r²SCAN predicts that AgBiOF2 in Cmcm has an electron occupation of the 2p subshell per oxygen atom of 5.0, a DOS-weighted average of E − E_VBM over occupied O 2p states of -3.43 eV, an electron occupation of the 2p subshell per fluorine atom of 5.6 and a DOS-weighted average of E − E_VBM over occupied F 2p states of -4.58 eV.

SevenNet-l3i5 (machine-learned potential) gives rhombohedral mercury hafnium oxide HgHfO3 in R-3c, No. 167 an atomic volume of 13.3 Å^3/atom.

GGA-PBEsol gives monoclinic V-Ni compound VNi in P21/m, No. 11 (uniaxial strain ∥ [010]: +1.6%, transverse dimensions constant) a lowest optical phonon frequency at Γ (imaginary shown as negative) of 125.8 cm-1.

r²SCAN gives tetragonal Ca-Au-Ga-Sn compound Ca2Au3Ga4Sn in P-4m2, No. 115 a N(EF) with SOC of 0.34 per eV per atom.

r²SCAN predicts that hexagonal Nb4GeC2As in P-6m2, No. 187 has a bulk modulus B of 210 GPa.

r²SCAN gives orthorhombic Sm3NS3 in Pnma, No. 62 an energy separation ΔE to the next valence band of 0.00 eV.

GW (G0W0 from PBE) gives antifluorite dilithium oxide (+4.5% axial strain in the [111] direction) a calculated band gap of 7.20 eV. In the lab, unstrained Li2O (Fm-3m) shows a band gap of 8.0 eV.

rVV10 gives hexagonal VWS2Te2 in P-6m2, No. 187 an atomic volume of 21.8 Å^3/atom.

r2SCAN + spin-orbit coupling gives tetragonal yttrium cobalt antimonide YCo4Sb2 in P42/mnm, No. 136 an orbital moment μL of Co for spins parallel to the c axis of 0.089 μ_B and a Co orbital magnetic moment (spin quantization axis along a) of 0.073 μ_B.

r2SCAN shifted to the HSE06 gap gives rhombohedral strontium dysprosium rhodium oxide Sr3DyRhO6 in R-3c, No. 167 a long-wavelength refractive index of 2.03, a high-frequency relative permittivity of 4.14, an index of refraction at 589 nm of 2.08, an optical anisotropy Δn in the long-wavelength limit of 0.114, a 589 nm birefringence of 0.126 and a reciprocal dispersive power of 30.

r2SCAN+rVV10 gives CuPt-ordered InAs0.5P0.5 in R3m, No. 160 a bulk modulus B of 65 GPa.

LAK gives magnesium metasilicate ilmenite a modulus of elasticity in shear (isotropic) of 137 GPa, an isotropic Young's modulus of 338 GPa, a ν (polycrystalline) of 0.237, a second-order elastic constant C11 of 472 GPa, a second-order elastic constant C12 of 150 GPa and a second-order elastic constant C13 of 79.6 GPa. As measured, it has a shear modulus of 132 GPa (ilmenite, 298 K, Voigt-Reuss-Hill average), a Poisson's ratio of 0.24 (akimotoite), a C11 of 472 GPa (ilmenite structure, 298 K), a C12 of 168 GPa (ilmenite, single crystal) and a C13 of 70 GPa (ilmenite structure, 298 K). As measured, MgSiO3 (phase not stated) has a Young's modulus of 90 GPa (ceramic).